monoclinic PdMg3Sr (P2_1/m, no. 11) by r²SCAN => plasma frequency 4.20 eV, rms Fermi velocity 6.13 ×10⁵ m/s, resistivity times mean free path 18.5 ×10⁻¹⁶ Ω m², lowest plasma frequency 3.75 eV, highest plasma frequency 4.84 eV, resistivity times mean free path along best axis 14.8 ×10⁻¹⁶ Ω m²
monoclinic VGd2O5 (C2/c, no. 15) by r²SCAN+U => magnetic moment 0.00 μB/atom
FeRu5Si4 (P4/mmm) by PET-OMat-S (machine-learned potential) (remark: not the ground state) => bulk modulus 233 GPa
rhombohedral Al4NiYGe2 (R-3m, no. 166) by r²SCAN => electron phonon coupling lambda 0.18, three lowest branches share of lambda 13 %, superconducting temperature 0.00 K, superconducting temperature anisotropic 0.00 K, Sommerfeld coefficient with phonon enhancement 3.3 mJ/(K² mol of formula units), states of both spins at Fermi level 0.15 per eV per atom
orthorhombic V2SiO4 (Pnma, no. 62) by r²SCAN+U => elastic constant (C44) 94.6 GPa, elastic constant (C55) 83.0 GPa, elastic constant (C66) 61.9 GPa
trigonal CrNaCs2I6 (P-3m1, no. 164) by GGA-PBEsol => volume 41.5 Å³/atom
SrAs2O6 (P-31m) by r²SCAN => formation energy -1.93 eV/atom
HfPbSe3Te (P3m1) by SCAN+rVV10 => volume 27.9 Å³/atom
tetragonal IrCaSi3 (I4mm, no. 107) by r²SCAN (remark: metallic, and in good metals electrons carry most of the heat) => electronic thermal conductivity by Wiedemann Franz at 300 K 22 W/(m K), bulk over shear modulus 2.51, longitudinal sound speed 5.47 km/s, transverse sound speed 2.79 km/s, mean sound speed 3.12 km/s, Debye temperature 360 K, minimum lattice thermal conductivity 0.92 W/(m K) [experiment: Debye temperature 314 K (noncentrosymmetric tetragonal, CeIrSi3 structure type, single crystal, calorimetric, specific heat)]
orthorhombic scandium sesquiselenide (Fddd, no. 70), point defect Zn_Sc, at (x, y, z) = (0.12, 0.12, 0.04), Wyckoff 16g by HSE (remark: further charges may be stable) => transition level above valence band (+1/-1) 0.07 eV, transition level below conduction band (+1/-1) 1.38 eV
BaZnSi3 (I-4m2) by r²SCAN => formation energy -0.17 eV/atom
orthorhombic NbCu3Te2S2 (Cmm2, no. 35) by r²SCAN shifted to the HSE06 gap => computed onset above band gap 0.69 eV, onset of direct absorption at 10 per μm 2.63 eV, direct absorption at 589 nm 0.00 per μm, efficiency of an ideal solar cell 0.5 μm thick by direct absorption 10.4 %
tetragonal PdK2CsF5 (P4/mbm, no. 127), conduction electrons by r²SCAN with spin–orbit coupling (remark: The electrons are so heavy that they may hop rather than move in bands, which the calculation assumes) => highest power factor over relaxation time (300 K) 4.7 ×10¹⁰ W/(m K² s), highest power factor over relaxation time (600 K) 2.8 ×10¹⁰ W/(m K² s), highest power factor over relaxation time (900 K) 2.0 ×10¹⁰ W/(m K² s)
monoclinic cobaltous iodate (P2_1, no. 4) by r²SCAN and HSE06 => elastic constant (C44) 30.4 GPa, elastic constant (C55) 30.7 GPa, elastic constant (C66) 19.3 GPa, elastic constant (C15) 1.3 GPa, elastic constant (C25) -0.6 GPa, elastic constant (C35) 0.0 GPa
B2 PdMn, [110]–[001] shear strain: +5.4% by r²SCAN (remark: not the ground state; without LO-TO splitting) => highest zone-center phonon 228 cm-1
wurtzite aluminium nitride, ε_[0001] = +0.5%, uniaxial by GGA-PBEsol => lowest optical phonon at the zone centre (negative if imaginary) 233.6 cm⁻¹, mean lattice thermal conductivity at 300 K 299.8 W/(m K), lattice thermal conductivity across the c axis at 300 K 311.3 W/(m K), lattice thermal conductivity along the c axis at 300 K 276.8 W/(m K), mean lattice thermal conductivity at 300 K with a single isotope of each element 300.1 W/(m K) [experiment: unstrained AlN (hexagonal, P63mc): thermal conductivity 285 W/(m K); unstrained AlN (wurtzite, P63mc): thermal conductivity 180 W/(m K) (ceramic), thermal conductivity 2.85 W/(cm K) (300 K, highest measured value)]